Calculated properties

## KCu₂S₂ (space group #139)
DFT-PBEsol results
resistivity of a square wire of width 8 nm at room temperature: 49.4 μΩ-cm

## LiMgRuGe(331) surface (space group #216)
DFT (r2SCAN) results
γ_surf: 0.9 J/m²

## bcc vanadium, under 12 GPa
DFT (LDA) results
N(E) within ~0.2 eV of E_F: 1.583 states/eV per atom
⟨v_F⟩: 4.465 10⁵ m/s
unscreened plasma energy averaged over polarisation directions: 9.236 eV
mean ρ_0 × λ over crystal directions: 3.097 10⁻¹⁶ Ω m²
observed: V (Im-3m) at ambient pressure: plasma energy 4.9 eV (295 K, Drude fit)

## Sr₂ScPd₇P₃ (space group #119)
r2SCAN, for the best-conducting or the mean polarisation results
remark: above a zero of ε1 at 0.99 eV that is too damped to count
energy ħω_pl of the lowest plasma resonance (highest-conductivity or mean polarisation): 13.10 eV

## Be₃B₈ (space group #215), spin polarization neglected
DFT-PBE results
bulk modulus K: 214 GPa

## CsNb(PO₄)₂ (space group #12)
r2SCAN, of the electrons alone, at long wavelengths results
n: 1.726
birefringence Δn: 0.130

## cubic perovskite AgNiF₃, start: HSE06
spin-polarised G0W0 from HSE06 (with PBE+U's spin-orbit coupling added) results
HSE06+G0W0 band gap with spin-orbit coupling: 4.74 eV
conduction band edge spin splitting (HSE06+G0W0 with SOC): 0.00 eV

## bismuth oxyfluoride (space group #62)
r2SCAN+rVV10 results
heat of formation: -2.0 eV/atom

## NaAlSi₂O₆ (space group #96)
DFT (r2SCAN) results
density ρ: 2.54 g/cc
energy relative to competing phases: 27 meV/atom
cohesion energy: 6.08 eV/atom
observed: NaAlSi2O6 (jadeite, C2/c): density 3.33 g/cm³ (calculated from X-ray cell)

## Zr₄Mn₅Ni₃ (space group #38)
DFT (r2SCAN) results
maximum local moment m_max: 3.24 Bohr magnetons
μ_0M_s: 0.47 T
magnitude of the spin polarisation P at the Fermi energy: 8 %
FM stabilisation energy against the most favourable competing order: -98 meV per magnetic atom

## WHfN₂ (space group #187)
RPBE results
N(E) within ~0.2 eV of E_F: 0.144 states/eV per atom

## Tl2MnTeO6 (space group P-31c)
r2SCAN+rVV10 results
maximum local moment m_max: 2.49 Bohr magnetons
μ_0M_s: 0.00 T
FM stabilisation energy against the most favourable competing order: -5 meV per magnetic atom

## LuScNiSi₂ (space group #12)
DFT (r2SCAN) results
bulk modulus K: 120 GPa

## ScNi₂Zn (space group #225)
DFT (r2SCAN) results
total solar absorptance of a smooth, flat surface: 37 %
localized surface plasmon resonance quality factor −ε_1/ε_2 at 800 nm: 0.72
reflectance at 800 nm: 65 %
daylight transmittance at a film thickness of 10 nm: 33 %

## CsBi(SO4)2 (space group P321)
r2SCAN+rVV10 results
heat of formation: -1.7 eV/atom

## BaZnPF (space group #129)
r2SCAN, of the electrons alone, at long wavelengths results
n: 2.528
birefringence Δn: 0.589

## Pt₃CuAl₈ (space group #123)
DFT (r2SCAN) results
V/N: 17 Å3/atom

## TaSbO₅ (space group #107), under 20 GPa
GLLB-SC results
calculated energy band gap: 4.1 eV

## CsRbCuP (space group #11)
DFT (r2SCAN) results
heat of formation: -0.4 eV/atom

## K₂Li₇Au (space group #38)
DFT (r2SCAN) results
spectral width of the hyperbolic region: 0.00 eV
chroma: 4
L*: 92
CIELAB a*: 3
b*: 2
lowest principal plasma energy: 2.74 eV

## silver indium telluride chalcopyrite
PET-OMAD-S (machine-learned potential) results
V/N: 33 Å3/atom
observed: volume 33.02 Å³/atom (diffraction)

## ErZnF5 (space group Immm)
DFT-PBEsol results
remark: 4f levels left out
calculated energy band gap: 4.5 eV

## Ti₂CSn MAX phase, +2% uniaxial deformation along [0001], cell otherwise fixed
DFT-PBEsol results
phonon resistivity ρ_ph perpendicular to c at room temperature: 12.02 μΩ-cm
electron-phonon mass enhancement parameter λ: 0.263
electron MFP at room temperature: 9.981 nm

## Al₄Sb₃As (space group #160)
DFT-PBE results
remark: without LO-TO splitting
highest-frequency Γ mode without LO–TO splitting: 347 cm-1